Computed values

## ordered In0.5Al0.5P [P3m1]
r2SCAN results
lattice constant a: 4.008 Å
lattice constant c: 6.609 Å
density: 3.680 g/cm³
mean distance to the nearest neighbour: 2.415 Å
shortest distance from P to its first shell of neighbours: 2.364 Å
longest distance from P to its first shell of neighbours: 2.559 Å

## Ba3CoTa2O9 [P-3m1]
r2SCAN results
net moment: 0.2 μB per atom
observed: saturation moment per atom = 0.1033 μB (hexagonal (trigonal) triple perovskite, powder, 2.1 K, magnetisation isotherm)

## TiTa5C6 [P-3m1]
r2SCAN results
density: 12.94 g/cm³
mean distance to the nearest neighbour: 2.218 Å
lattice constant a: 3.143 Å
lattice constant c: 15.37 Å
mean distance from the Ti site to its 6 nearest neighbours: 2.203 Å

## intermetallic Y3RuIn5 [P-62m]
r2SCAN results
shear modulus: 42.3 GPa
Young's modulus: 107 GPa
Poisson ratio: 0.26
density: 7.22 g/cm³
hydrostatic bulk modulus: 74.2 GPa
universal anisotropy index: 0.23

## amorphous In39Ga30Zn19Sn12 oxide
r²SCAN+rVV10 results
remark: a learned potential made the glass
harmonic heat capacity (100 K): 0.183 J/(g K)
harmonic heat capacity (150 K): 0.266 J/(g K)
harmonic heat capacity (200 K): 0.330 J/(g K)
harmonic heat capacity (250 K): 0.377 J/(g K)
harmonic heat capacity (300 K): 0.412 J/(g K)
harmonic heat capacity (400 K): 0.455 J/(g K)

## selenium monosulfide (SeS) [P1], conduction-band electrons
HSE06 + SOC results
Seebeck coefficient at 300 K (doping 1e+18 per cm³): -539 μV/K
Seebeck coefficient at 300 K (doping 1e+19 per cm³): -344 μV/K
Seebeck coefficient at 300 K (doping 1e+20 per cm³): -168 μV/K
Seebeck coefficient at 300 K (doping 1e+21 per cm³): -69 μV/K

## Cu4Ge3SiO12 [Pmm2]
r²SCAN+rVV10 results
bulk over shear modulus: 1.93
longitudinal sound speed: 4.61 km/s
transverse sound speed: 2.55 km/s
mean sound speed: 2.84 km/s
Debye temperature: 374 K
minimum lattice thermal conductivity: 1.1 W/(m K)

## intermetallic TiVWAl [F-43m]
r2SCAN results
interband ε2 (3 eV): 20
interband ε2 (5 eV): 11

## cubic Co2FeSi(100) on a monoclinic CuAl(001) substrate
r²SCAN+rVV10 results
work of separation: 5.00 J/m²
shortest distance across: 2.36 Å
contact potential: 0.256 eV

## amorphous Ta57Nb29Hf14 oxide
r²SCAN with HSE06's shift results
remark: a learned potential made the glass
computed Tauc gap: 4.359 eV
refractive index at 633 nm: 2.109

## silicon carbide (SiC) [P63mc]
r2SCAN results
mean longitudinal polar phonon: 121 meV

## C8H8BF2LiN2O4 [P21/m]
HSE06 results
computed least direct gap: 5.63 eV
computed band gap with spin-orbit coupling: 5.59 eV

## intermetallic Mg3TiRh4 [P4/mmm], under uniaxial strain of +3.6% in the [001] direction
r²SCAN-L results
density of states within about 0.2 eV of the Fermi level: 0.395 states/eV per atom
uniaxial stress, positive in tension: 4.579 GPa

## HfGeSe [P4/nmm]
r2SCAN results
superconducting temperature at other mu star (0.10): 0.00 K
superconducting temperature at other mu star (0.16): 0.00 K

## PmCmV2O8 [I-4m2]
r2SCAN results
electron density of states mass: 0.69 m_e
effective density of conduction states at 300 K: 1.4e+19 per cm³
distance to the next conduction band of its spin: 0.63 eV
distance to the conduction bottom of the other spin: 0.10 eV
hole mass: 11 m_e
hole density of states mass: 9.0 m_e

## Cs2TlIF2 [P4/mmm]
r²SCAN+rVV10 results
distance to the next valence band: 2.18 eV